DFT results

crystal & symmetry & system & measured & theory & mean atomic volume [A^3/atom] \\
\hline
BaCoSi2O6 & C2/c & - & - & r2SCAN+U & 14.2 \\
LiTmCu2O4 & P-1 & - & - & DFT-r2SCAN & 10.9 \\
BaMg2Bi2 & P-3m1 & - & volume = 33.63 Å³/atom (diffraction) & PET-OMAD-S (machine-learned potential) & 33.4 \\
Ga$_{4}$SnTeSe$_{3}$ & Pa$\bar{3}$, No. 205 & - & - & r2SCAN+rVV10 & 26.6 \\
zinc indium selenide & I$\bar{4}$, No. 82 & - & volume = 26.60 Å³/atom (diffraction) & r2SCAN+rVV10 & 26.8 \\
YMgSn & I4/mmm, No. 139 & - & - & DFT-r2SCAN & 25.6 \\
ZnGa6SiN8 & Pm & - & - & DFT-PBEsol & 11.1 \\
tantalum phosphide & I4$_{1}$md, No. 109 & under uniaxial strain of -4.5% in the [100] direction & - & PET-OMAD-S (machine-learned potential) & 15.2 \\
Ba$_{3}$CuGe$_{5}$ & P$\bar{6}$2m, No. 189 & - & - & r2SCAN+rVV10 & 26.5 \\
K$_{4}$PdSe$_{5}$ & Pmma, No. 51 & - & - & r2SCAN+rVV10 & 27.5 \\
enargite Cu$_{3}$AsS$_{4}$ & - & - & volume = 18.37 Å³/atom (diffraction) & DFT-r2SCAN & 18.1 \\
lithium niobate-type magnesium metatitanate & - & - & MgTiO3 (R-3): volume = 10.25 Å³/atom (diffraction) & DFT-HSE06 & 10.1 \\
Pd$_{2}$AuInSn & P3m1, No. 156 & - & - & PET-MAD-S 1.6 (machine-learned potential) & 19.4 \\
CsTi2Bi2N & P4/mmm & - & - & r2SCAN+rVV10 & 25.8 \\
ordered In$_{0.75}$Ga$_{0.25}$N & P$\bar{4}$m2, No. 115 & - & - & DFT (LDA) & 14.0 \\
orthorhombic osmium diboride & - & +1.2% equibiaxial strain in (010) & unstrained OsB2 (Pmmn): volume = 9.18 Å³/atom (diffraction) & MACE-MPA-0 (machine-learned potential) & 9.1 \\
NaTl$_{2}$YCl$_{6}$ & R$\bar{3}$, No. 148 & - & - & r2SCAN+rVV10 & 28.1 \\
rhombohedral TmOF & - & - & - & DFT-PBEsol & 12.2 \\
CaF2-type cobalt disilicide & - & pressure: 5 GPa & CoSi2 (Fm-3m) at ambient pressure: volume = 12.87 Å³/atom (diffraction) & GFN1-xTB (tight binding) & 13.3 \\
AuCu I & - & +1% equibiaxial strain in (001) & unstrained AuCu (P4/mmm): volume = 14.39 Å³/atom (diffraction) & PBEsol+D3(BJ) & 13.7 \\
C15 CaPt$_{2}$ & - & - & - & DFT-PBE & 19.1 \\
cubic indium(III) phosphide & F$\bar{4}$3m, No. 216 & - & volume = 25.03 Å³/atom (diffraction) & MACE-MPA-0 (machine-learned potential) & 26.7 \\
LiZnN & Pnma & - & LiZnN (F-43m): volume = 9.67 Å³/atom (diffraction) & r2SCAN+rVV10 & 9.7 \\
indium monoselenide & Iba2, No. 45 & - & - & vdW-DF3-opt2 & 28.4 \\
fluorite-type strontium chloride & - & +1% equibiaxial strain in (001) & unstrained SrCl2 (Fm-3m): volume = 28.23 Å³/atom (diffraction) & PBE+D3(BJ) & 28.4 \\
KLiTe & P4/nmm & - & volume = 30.12 Å³/atom (diffraction) & SCAN & 29.9 \\
Li3ZnMoO5 & P-1 & - & - & DFT-r2SCAN & 9.1 \\
RbNaRu$_{3}$As$_{3}$ & P4mm, No. 99 & - & - & r2SCAN+rVV10 & 21.1 \\
NaCuTe & Pnma & - & NaCuTe (P4/nmm): volume = 22.73 Å³/atom (diffraction) & r2SCAN+rVV10 & 21.4 \\
Li2ZnSiO4 & Pmn21 & - & - & DFT-r2SCAN & 10.1 \\
scheelite-type zirconium germanate & - & - & volume = 10.41 Å³/atom (diffraction) & DFT-r2SCAN & 10.5 \\
zincite (zinc(II) oxide) & - & +2.25% equibiaxial strain in (0001) & unstrained ZnO (P63mc): volume = 11.80 Å³/atom (diffraction) & DFT-r2SCAN & 12.0 \\